Crystal & Space group & Theory & Remark & Result & measured \\
\hline
triclinic C23 F12 K2 N1 P1 Si1 & P1 & r2SCAN+rVV10 & - & theoretical density 2.32 g/cm³; E_hull (compound itself excluded from the hull) 31 meV atom⁻¹ & - \\
orthorhombic Al1 O5 Sc1 Ti1 & Pbam & r2SCAN & - & theoretical density 4.05 g/cm³; E_hull (compound itself excluded from the hull) 95 meV atom⁻¹; cohesion energy 6.71 eV per atom & - \\
orthorhombic Ag1 K1 N1 O4 Rb1 & Pca21 & r2SCAN & - & theoretical density 3.60 g/cm³; E_hull (compound itself excluded from the hull) 64 meV atom⁻¹; cohesion energy 3.49 eV per atom & - \\
glassy indium aluminum silicon tin oxide (In0.38Al0.23Si0.2Sn0.19O1.695) & - & r2SCAN+rVV10 & a learned potential made the glass & density (d) 5.245 g/cm³; Young's modulus E 107.624 GPa; ⟨CN_cation⟩ 5.164; average bond length 1.987 Å; E_form -2.326 eV per atom & - \\
orthorhombic Mn1 Sc1 Si1 & Pnma & r2SCAN & - & theoretical density 4.28 g/cm³; E_hull (compound itself excluded from the hull) -35 meV atom⁻¹; cohesion energy 4.65 eV per atom; density of states at the Fermi energy 0.61 per eV per atom & Mn1 Sc1 Si1 (Fe2P type, P-62m): density 4.44 g/cm³ (X-ray density, X-ray diffraction) \\
triclinic Bi1 F1 O6 P2 & P-1 & r2SCAN+rVV10 & - & theoretical density 4.63 g/cm³; E_hull (compound itself excluded from the hull) 37 meV atom⁻¹; cohesion energy 4.99 eV per atom & - \\
triclinic Cl7 Pr1 Zr1 & P-1 & r2SCAN+rVV10 & - & theoretical density 3.07 g/cm³; E_hull (compound itself excluded from the hull) 64 meV atom⁻¹ & - \\
Nb3TeI2Br2Cl3 & Cm & r2SCAN+rVV10 & - & theoretical density 5.06 g/cm³; cohesion energy 4.09 eV per atom & - \\
glassy bismuth zirconium barium tellurium oxide (Bi0.39Zr0.24Ba0.1Te0.27O1.705) & - & r2SCAN+rVV10 & a learned potential made the glass & density (d) 6.449 g/cm³; Young's modulus E 46.708 GPa; ⟨CN_cation⟩ 5.212; average bond length 2.240 Å; E_form -2.029 eV per atom & - \\
seifertite (SiO2) & - & HSE06 & - & theoretical density 4.372 g/cm³; mean nearest-neighbour (NN) spacing 1.759 Å; a-axis length 4.067 Å; b-axis lattice constant 5.017 Å; unit-cell edge length c 4.473 Å; average Si-site bond length (7 nearest neighbors) 1.911 Å & density 4.3 g/cm³ (seifertite), a = 4.099, b = 5.018, c = 4.547 Å (powder, on the paper's own axes) \\
Ti2BC & C2/m & r2SCAN & - & theoretical density 4.58 g/cm³; E_hull (compound itself excluded from the hull) 30 meV atom⁻¹; cohesion energy 6.73 eV per atom; density of states at the Fermi energy 0.28 per eV per atom & - \\
Ca5GeSi2 & I4/mcm & r2SCAN & - & theoretical density 2.53 g/cm³; E_hull (compound itself excluded from the hull) -4 meV atom⁻¹; cohesion energy 3.59 eV per atom; density of states at the Fermi energy 0.24 per eV per atom & - \\